PET-OMat-S (machine-learned potential) run on TaAgCu2 [P4/mmm] finished: formation energy = 0.11 eV per atom
r2SCAN run on ScBiSe3 [P-1] finished: formation energy = -1.16 eV per atom
r2SCAN run on yttrium palladium telluride Y₂PdTe [R3m] finished: formation energy = -1.20 eV per atom
r2SCAN run on yttrium hafnium zirconium nitride YHf₂ZrN₄ [Imma] finished: formation energy = -1.93 eV per atom
optB86b-vdW run on palladium nickel silicide PdNiSi₂ [Pmn2₁] (remark: doubtful: it includes the strain energy of another functional's geometry) finished: formation energy = -0.46 eV per atom
HSE06, corrected for spin-orbit coupling run on thallium telluride Tl₂Te₃ [Cc] finished: formation energy = -0.14 eV per atom [observed: Tl2Te3 (C2/c): formation enthalpy -90.2 kJ/mol (at 298 K, by electromotive force measurements)]
r2SCAN+U run on MgMn5Ti(PO4)6 [P1] finished: formation energy = -2.47 eV per atom
r2SCAN run on TaNi2Pt6 [C2/m] finished: formation energy = -0.37 eV per atom
PBEsol run on Y2MnFe3Ge4 [C222] finished: formation energy = -0.52 eV per atom
r2SCAN run on Y₈Cu intermetallic [P-62m] finished: formation energy = -0.03 eV per atom
PBEsol run on chromium palladium gallium sulfide Cr₄PdGaS₈ [F-43m] finished: formation energy = -0.68 eV per atom
SOGGA run on SrMgAg2AlIn [C2/m] finished: formation energy = -0.24 eV per atom